Computed values

1. LuBi$_{2}$O$_{4}$Br (#123): r²SCAN root-mean-square displacement of Lu along one axis at 0 K 0.032 Å, root-mean-square displacement of Bi along one axis at 0 K 0.030 Å, root-mean-square displacement of O along one axis at 0 K 0.056 Å, root-mean-square displacement of Br along one axis at 0 K 0.051 Å
2. CdHgZnS$_{3}$ (#156): PET-MAD-S 1.6 (machine-learned potential) (remark: without LO-TO splitting) maximum zone-center phonon frequency (no LO-TO splitting) 323 cm⁻¹
3. SrPbCr$_{2}$O$_{8}$ (#119): GGA-PBEsol formation energy from the elements -2.08 eV per atom
4. Cs$_{2}$MnP$_{2}$Se$_{6}$ (#14): HSE computed E$_{g}$ (direct) 2.69 eV; vs observed: band gap = 2.19 eV (powder, 295 K, diffuse reflectance)
5. NbMoCo$_{10}$ (#148): r²SCAN (remark: doubtful: it includes the strain energy of another functional's geometry) formation energy from the elements 0.13 eV per atom
6. ZrVSe$_{4}$ (#12): r²SCAN+rVV10 elastic shear modulus 20.4 GPa, Young's modulus of elasticity 51.2 GPa, Poisson coefficient 0.26, volumetric mass density 5.49 g/cc, bulk modulus B 30.1 GPa, Ranganathan–Ostoja-Starzewski anisotropy index 2.1
7. ScNi$_{2}$Pd (#123): r²SCAN Sc 3d PDOS at E$_{F}$ (states/eV/Sc atom) 0.26, Ni 3d PDOS at E$_{F}$ (states/eV/Ni atom) 1.08, Pd 4d PDOS at E$_{F}$ (states/eV/Pd atom) 0.34
8. BaSrPtZn (#160): Eliashberg theory (on r²SCAN's linear response, with PBEsol's spin-orbit correction) Sommerfeld coefficient γ (r2SCAN, SOC-corrected where applicable) 6.09 mJ/(mol K²), superconducting transition temperature from anisotropic Eliashberg theory in r2SCAN, including any correction for spin-orbit coupling 0.0 K, λ$_{ep}$ (r2SCAN, with any SOC correction) 0.22, T$_{c}$ from the isotropic Eliashberg equations using r2SCAN with any SOC correction applied 0.0 K, λ$_{ep}$⟨(ħω)²⟩ 23.2 meV², ω$_{log}$ (r2SCAN, with any SOC correction) 7.8 meV
9. Zn$_{4}$AsNCl$_{2}$ (#82): r²SCAN valence-band hole effective mass within the ab plane 1.0 m_0, m*$_{h}$,∥c 1.1 m_0
10. MgZr$_{4}$InN$_{2}$ (#187): r²SCAN elastic shear modulus 73.9 GPa, Young's modulus of elasticity 184 GPa, Poisson coefficient 0.24, volumetric mass density 6.20 g/cc, bulk modulus B 120 GPa, Ranganathan–Ostoja-Starzewski anisotropy index 0.16
11. MgBi (#19): r²SCAN+rVV10 average Bader volume of Mg 8.6 Å3, average Bader volume of Bi 50.8 Å3
12. BaCu(SeO$_{3}$)$_{2}$ (#14): r²SCAN nearest-neighbour bond length d(Se–O) 1.67 Å, nearest-neighbour bond length d(Cu–O) 1.93 Å, nearest-neighbour bond length d(Ba–O) 2.79 Å
13. Pnma YScO$_{3}$(001)/Pm$\bar{3}$m FeCo(110) interface: r²SCAN+rVV10 (remark: this method missed its lab check) normal component of the film's electronic dielectric tensor 4.44
14. Pt2NiSi (Fmmm): r²SCAN mean interband ε″ (800–2500 nm) 40
15. Cu$_{2}$WO$_{4}$ (#2), Fe$_{\mathrm{Cu}}$, Wyckoff site 2i, x = 0.22, y = 0.7, z = 0.4: r²SCAN with HSE06 band edges FWHM at 300 K of the luminescence from hole capture by a centre of charge 0 0.33 eV
16. Sb$_{4}$Se$_{3}$ (#62): PET-OMat-S+D3(BJ) (machine-learned potential) (remark: doubtful: it relaxed to a cell whose proportions differ from the given one's by over 8%; without LO-TO splitting) maximum zone-center phonon frequency (no LO-TO splitting) 201 cm⁻¹